Computed values

crystal	symmetry	system	method	result	measured
cubic NaZn₃	Pm3̄m	-	r2SCAN	volume per atom 17.2 Å³ per atom	-
trigonal PtAuSn₂	P3̄m1	-	r2SCAN	volume per atom 21.5 Å³ per atom	-
trigonal Ce₃AcTe₂F₈	P3m1	-	r2SCAN+U	crystal density 6.85 g/cm3; formation energy with respect to competing phases -3 meV atom⁻¹	-
tetragonal HfO₂	-	-1% (001) biaxial strain	GW (G₀W₀@PBE)	theoretical lowest direct band-gap energy E_dir 6.160 eV	unstrained HfO2 (phase not stated): smallest direct gap = 5.9 eV
tetragonal Rb₂MnTaS₄	P4₂22	-	r2SCAN+rVV10	crystal density 4.10 g/cm3; formation energy with respect to competing phases 134 meV atom⁻¹; cohesion energy 4.49 eV atom⁻¹	-
AuInSe2	-	sheet, two layers, parallel, Au over Se	PBE+D3(BJ)	DOS within ~0.2 eV of EF 0.158 states/eV per atom; binding energy per unit area between the two layers 0.354 J/m²	-
rock-salt YN	-	-	PET-OMAD-S (machine-learned potential)	volume per atom 14.3 Å³ per atom	volume = 14.65 Å³/atom (diffraction)
orthorhombic LiCaN	Pnma	-	PBEsol	static εr 13.0	-
Ba3SnI2	C2/m	-	r2SCAN+rVV10	E_form -1.45 eV atom⁻¹	-
tetragonal BaIn₂Te₄	I422	element: Ba	harmonic phonons (PBEsol, with r2SCAN's Born charges)	lowest ω_opt(Γ) (PBEsol, negative if imaginary) 29 cm-1; PBEsol wavenumber of the highest mode at q = 0 with no LO-TO correction 188 cm-1; lowest cell-doubling zone-boundary phonon frequency from PBEsol (imaginary frequencies given as negative) 26 cm-1; largest imaginary phonon frequency from PBEsol (shown as negative, 0 if none) 0 cm-1; maximum lattice vibrational frequency at the PBEsol level 189 cm-1; average phonon frequency (PBEsol) 93 cm-1	-
orthorhombic K₄Ti₃O₆F₄	Fmm2	-	r2SCAN+rVV10	magnetic moment per atom 0.00 μB per atom	-
K4CrAgAs3	P21/m	-	r2SCAN+rVV10	volume per atom 30.1 Å³ per atom	-
tetragonal RbCaSb	P4/nmm	-	PBE	crystal density 3.28 g/cm3; cohesion energy 2.61 eV atom⁻¹	-
orthorhombic AlRuO₄	Pnc2	-	r2SCAN	crystal density 5.52 g/cm3; formation energy with respect to competing phases 19 meV atom⁻¹; cohesion energy 5.51 eV atom⁻¹	-
orthorhombic CsCdSbS₃	Ama2	-	r2SCAN	crystal density 4.18 g/cm3; formation energy with respect to competing phases 32 meV atom⁻¹	-
rhombohedral GaF₃	-	-	r2SCAN+rVV10	E_form -2.94 eV atom⁻¹	formation enthalpy = -1175 kJ/mol